DFT results

compound & symmetry & functional & volume [Å³ per atom] & experiment \\
\hline
LaCoNi4 & Cmmm & r2SCAN meta-GGA & 14.2 & - \\
InHg2AgSeS3 & Cm & HSE06 hybrid DFT & 26.2 & - \\
ZnPt3Sr2 & R-3m & DFT (PBEsol) & 19.3 & - \\
MgCu2K3F9 & Pmmm & r2SCAN+U & 12.9 & - \\
BF6P & P2_1/m & r2SCAN+rVV10 & 14.4 & - \\
ordered Ga0.5Al2.5P2N & Cm & DFT (PBEsol) & 16.6 & - \\
Ba2KPCl2 & P6_3mc & r2SCAN+rVV10 & 33.7 & - \\
Ag3Mg3Sc2 & R3m & r2SCAN meta-GGA & 19.6 & - \\
Y2CF2 & P-3m1 & r2SCAN+D4 & 14.6 & - \\
NaRbFrSb & P-3m1 & r2SCAN+rVV10 & 43.8 & - \\
cubic TiCaO3 & - & r2SCAN meta-GGA & 11.4 & TiCaO3 (Pnma): volume = 11.17 Å³/atom (298 K, diffraction) \\
SnAl3Sr2 & R-3m & r2SCAN meta-GGA & 24.7 & - \\
MgSeO4 & I-4 & SevenNet-l3i5+D3(BJ) (machine-learned potential) & 18.3 & - \\
CrMnY2O6 & P2_1/c & r2SCAN+U & 11.1 & - \\
Al2Ca3Si4 & C2/m & r2SCAN meta-GGA & 21.3 & - \\
Sn3N4 & Pnma & DFT (PBEsol) & 12.7 & - \\